DFT results

DFT (r2SCAN) predicts that V$_{2}$MoSn [Ama2, #40] has a lattice constant a of 4.980 Å, a lattice constant b of 7.039 Å, a lattice constant c of 7.085 Å, a density of 8.466 g/cm³, a mean distance to the nearest neighbour of 2.550 Å and a shortest distance from Sn to its first shell of neighbours of 2.756 Å.
DFT (r2SCAN) predicts that amorphous iron-tungsten-cobalt-phosphorus (57 at.% Fe, 13 at.% W, 10 at.% Co and 20 at.% P) (remark: a learned potential made the glass) has a density of 9.24 g/cm³.
r²SCAN+rVV10 predicts that SrAu$_{2}$O$_{4}$ [I4$_{1}$/a, #88] has a shear modulus of 46 GPa and a Young's modulus of 121 GPa.
DFT (r2SCAN) gives LaCuAgSn$_{2}$ [I-4m2, #119] a resistivity times mean free path along worst axis of 21.9 ×10⁻¹⁶ Ω m².
RPBE predicts that AlB2-type zirconium diboride has a lattice constant a of 3.187 Å and a lattice constant c of 3.560 Å. In the lab, ZrB2 (P6/mmm) shows a = 3.169, c = 3.53 Å.
DFT (r2SCAN) gives WNi9Pt2 [C2/m] a shear modulus of 97 GPa and a Young's modulus of 257 GPa.
DFT (r2SCAN) gives Ta$_{5}$P$_{3}$ [Pnma, #62] a mean Bader basin volume (Ta) of 14.5 Å³ and a mean Bader basin volume (P) of 17.2 Å³.
DFT (r2SCAN) gives lithium zinc germanate [Pmn2$_{1}$, #31] an elastic constant (C11) of 211 GPa, an elastic constant (C12) of 68.3 GPa, an elastic constant (C13) of 59.6 GPa, an elastic constant (C22) of 142 GPa, an elastic constant (C23) of 51.6 GPa and an elastic constant (C33) of 163 GPa.
DFT (PBEsol) predicts that KLiO [Cmce] (+1.5% shear strain between [100] and [010]) (remark: without LO-TO splitting) has a highest zone-center phonon of 672 cm-1.
r²SCAN+rVV10 predicts that C4H14Cl4CuN2 [P21/c] has a site moments (Cu) of 0.58 μB.
r²SCAN+rVV10 gives CH$_{3}$Cl$_{3}$Sn [Pnma, #62] a density of 2.61 g/cm³.
optB88-vdW predicts that Cu substituting for Au in TiAu4Zn3 [P4/mmm] (1 in 16) (remark: doubtful: it includes the strain energy of another functional's geometry) has a substitution energy of 0.4 eV.
r²SCAN+rVV10 with HSE06 band edges gives the Ba$_{2}$PdF$_{6}$(100)/RbO(001) interface a valence offset (film less substrate) of -1.97 eV and a conduction offset (film less substrate) of -1.44 eV.
hybrid DFT (HSE06) predicts that NaBiTeS [P21/m] has a calculated least direct gap of 2.00 eV and a calculated band gap with spin-orbit coupling of 0.91 eV.
DFT (r2SCAN) predicts that tin carbide [P3m1, #156] (+2.4% biaxial (0001) strain at constant perpendicular cell length) has a lowest optical phonon at the zone centre (negative if imaginary) of 37.88 cm⁻¹.
DFT (r2SCAN) predicts that Pd$_{3}$CuSb$_{8}$ [R-3, #148] has a shear modulus of 35.4 GPa, a Young's modulus of 93.9 GPa, a Poisson ratio of 0.32, a density of 8.17 g/cm³, a hydrostatic bulk modulus of 89.1 GPa and a universal anisotropy index of 0.69.